Simulation summary

When Ta (Im-3m) is calculated with DFT-PBE, the orientation-averaged linear thermal expansion coefficient α<sub>L</sub>(300 K) is 7.137 ×10⁻⁶ K⁻¹, the Grüneisen constant γ at room temperature is 1.843, the heat capacity at constant pressure (300 K) is 25.53 J/(mol K) and the absolute entropy at 298.15 K is 42.02 J/(mol K). Experiment gives it a linear thermal expansion coefficient of 6.6 10⁻⁶/K (293 K, selected literature value), a Grüneisen parameter of 1.69, a heat capacity of 25.3 J/(mol K) (293 K) and a standard entropy of 9.94 cal/(mol K) (single crystal, 298 K). When B2 RuAl (Pm-3m) is calculated with PET-OMAD-S (machine-learned potential), the orientation-averaged linear thermal expansion coefficient α<sub>L</sub>(300 K) is 8.214 ×10⁻⁶ K⁻¹, the Grüneisen constant γ at room temperature is 1.800, the heat capacity at constant pressure (300 K) is 44.98 J/(mol K) and the absolute entropy at 298.15 K is 51.16 J/(mol K). We ran DFT-PBE on bcc Nb and found that its orientation-averaged linear thermal expansion coefficient α<sub>L</sub>(300 K) is 7.495 ×10⁻⁶ K⁻¹, its Grüneisen constant γ at room temperature is 1.685, its heat capacity at constant pressure (300 K) is 25.20 J/(mol K) and its absolute entropy at 298.15 K is 36.30 J/(mol K). When it is measured, the linear thermal expansion coefficient is 7.1 10⁻⁶/K (bcc, 291 to 373 K), the Grüneisen parameter is 1.59 (298 K, ultrasonic bulk modulus with handbook expansion and heat capacity), the heat capacity is 24.5 J/(mol K) (298 K) and the standard entropy is 36.5 J/(mol K) (bcc, 298 K, marked uncertain). We ran DFT-PBEsol on rock-salt TlBr (Fm-3m) and found that its orientation-averaged linear thermal expansion coefficient α<sub>L</sub>(300 K) is 33.56 ×10⁻⁶ K⁻¹, its Grüneisen constant γ at room temperature is 1.841, its heat capacity at constant pressure (300 K) is 52.30 J/(mol K) and its absolute entropy at 298.15 K is 121.18 J/(mol K). Experimentally, TlBr (CsCl type, Pm-3m) has a Grüneisen parameter of 2.762 (single crystal, 300 K, ultrasonic pulse). Experimentally, TlBr (Pm-3m) has a linear thermal expansion coefficient of 51.2 10⁻⁶/K (99.999% purity) and a standard entropy of 120.5 J/(mol K) (298.15 K). Experimentally, TlBr (cubic, Pm-3m) has a heat capacity of 50.54 J/(mol K) (single crystal). We ran DFT-PBEsol on rock-salt NaBr and found that its orientation-averaged linear thermal expansion coefficient α<sub>L</sub>(300 K) is 39.72 ×10⁻⁶ K⁻¹, its Grüneisen constant γ at room temperature is 1.670, its heat capacity at constant pressure (300 K) is 51.48 J/(mol K) and its absolute entropy at 298.15 K is 86.34 J/(mol K). Experiment gives it a linear thermal expansion coefficient of 42 10⁻⁶/K (rocksalt, 293 K), a Grüneisen parameter of 1.697 (rock salt, 298 K), a heat capacity of 52.3 J/(mol K) (B1, 298 K) and a standard entropy of 83.7 J/(mol K) (B1, 298 K). When WNb (Pm-3m, no. 221) is calculated with PET-OMAD-S (machine-learned potential), the orientation-averaged linear thermal expansion coefficient α<sub>L</sub>(300 K) is 6.353 ×10⁻⁶ K⁻¹, the Grüneisen constant γ at room temperature is 1.739, the heat capacity at constant pressure (300 K) is 47.70 J/(mol K) and the absolute entropy at 298.15 K is 66.86 J/(mol K). We ran PET-OMAD-S (machine-learned potential) on cubic InAs (F-43m, no. 216) and found that its orientation-averaged linear thermal expansion coefficient α<sub>L</sub>(300 K) is 6.099 ×10⁻⁶ K⁻¹, its Grüneisen constant γ at room temperature is 0.704, its heat capacity at constant pressure (300 K) is 47.78 J/(mol K) and its absolute entropy at 298.15 K is 78.40 J/(mol K). In experiments on it, the linear thermal expansion coefficient is 5.3 10⁻⁶/K (298 K), the Grüneisen parameter is 0.57 (high-temperature value, thermal expansion), the heat capacity is 47.78 J/(mol K) (cubic) and the standard entropy is 75.7 J/(mol K) (single crystal, 298 K). When Y<sub>3</sub>LaS<sub>4</sub> (Pm-3m, no. 221) is calculated with PET-OMAD-S (machine-learned potential), the orientation-averaged linear thermal expansion coefficient α<sub>L</sub>(300 K) is 11.95 ×10⁻⁶ K⁻¹, the Grüneisen constant γ at room temperature is 1.872, the heat capacity at constant pressure (300 K) is 187.92 J/(mol K) and the absolute entropy at 298.15 K is 248.40 J/(mol K). We ran PET-OMAD-S (machine-learned potential) on ordered Mg<sub>2</sub>Sn<sub>0.75</sub>Ge<sub>0.25</sub> (Pm-3m, no. 221) and found that its orientation-averaged linear thermal expansion coefficient α<sub>L</sub>(300 K) is 15.63 ×10⁻⁶ K⁻¹, its Grüneisen constant γ at room temperature is 1.219, its heat capacity at constant pressure (300 K) is 71.88 J/(mol K) and its absolute entropy at 298.15 K is 103.47 J/(mol K). We ran DFT-PBEsol on PdAg<sub>3</sub> (Pm-3m, no. 221) and found that its orientation-averaged linear thermal expansion coefficient α<sub>L</sub>(300 K) is 14.40 ×10⁻⁶ K⁻¹, its Grüneisen constant γ at room temperature is 2.353, its heat capacity at constant pressure (300 K) is 100.28 J/(mol K) and its absolute entropy at 298.15 K is 156.40 J/(mol K). When Sr<sub>2</sub>H<sub>2</sub>BrCl (P4mm, no. 99) is calculated with PET-OMAD-S (machine-learned potential), the orientation-averaged linear thermal expansion coefficient α<sub>L</sub>(300 K) is 25.36 ×10⁻⁶ K⁻¹, the Grüneisen constant γ at room temperature is 1.762, the heat capacity at constant pressure (300 K) is 115.80 J/(mol K) and the absolute entropy at 298.15 K is 170.34 J/(mol K). When ordered ZnTe<sub>0.5</sub>Se<sub>0.5</sub> (P-4m2, no. 115) is calculated with DFT-PBEsol, the orientation-averaged linear thermal expansion coefficient α<sub>L</sub>(300 K) is 7.802 ×10⁻⁶ K⁻¹, the Grüneisen constant γ at room temperature is 0.849, the heat capacity at constant pressure (300 K) is 48.04 J/(mol K) and the absolute entropy at 298.15 K is 77.50 J/(mol K). When RbK3H4 (Pm-3m) is calculated with DFT-PBEsol (remark: doubtful), the orientation-averaged linear thermal expansion coefficient α<sub>L</sub>(300 K) is 37.87 ×10⁻⁶ K⁻¹, the Grüneisen constant γ at room temperature is 1.167, the heat capacity at constant pressure (300 K) is 159.60 J/(mol K) and the absolute entropy at 298.15 K is 216.64 J/(mol K). When L12 Au<sub>3</sub>Ag is calculated with PET-OMAD-S (machine-learned potential), the orientation-averaged linear thermal expansion coefficient α<sub>L</sub>(300 K) is 15.99 ×10⁻⁶ K⁻¹, the Grüneisen constant γ at room temperature is 2.891, the heat capacity at constant pressure (300 K) is 101.88 J/(mol K) and the absolute entropy at 298.15 K is 184.24 J/(mol K). We ran DFT-PBEsol on Cu (Fm-3m) and found that its orientation-averaged linear thermal expansion coefficient α<sub>L</sub>(300 K) is 14.08 ×10⁻⁶ K⁻¹, its Grüneisen constant γ at room temperature is 2.011, its heat capacity at constant pressure (300 K) is 24.25 J/(mol K) and its absolute entropy at 298.15 K is 31.43 J/(mol K). Experimentally, it has a linear thermal expansion coefficient of 17.6 10⁻⁶/K (deoxidized), a Grüneisen parameter of 1.96 (fcc), a heat capacity of 24.2 J/(mol K) (normal conditions) and a standard entropy of 33.1 J/(mol K) (fcc, 298 K). When rock-salt LiBr (at a pressure of 5 GPa) is calculated with PET-OMAD-S (machine-learned potential), the orientation-averaged linear thermal expansion coefficient α<sub>L</sub>(300 K) is 15.78 ×10⁻⁶ K⁻¹, the Grüneisen constant γ at room temperature is 1.139, the heat capacity at constant pressure (300 K) is 46.50 J/(mol K) and the absolute entropy at 298.15 K is 63.46 J/(mol K). In experiments on LiBr (Fm-3m) at ambient pressure, the heat capacity is 49.059 J/(mol K) (298.15 K, from polynomial fit to data). In experiments on LiBr (NaCl structure, Fm-3m) at ambient pressure, the Grüneisen parameter is 1.88 (298 K, thermal expansion data). In experiments on LiBr (NaCl type, Fm-3m) at ambient pressure, the linear thermal expansion coefficient is 50 10⁻⁶/K. In experiments on LiBr (cubic, Fm-3m) at ambient pressure, the standard entropy is 74.1 J/(mol K) (298 K).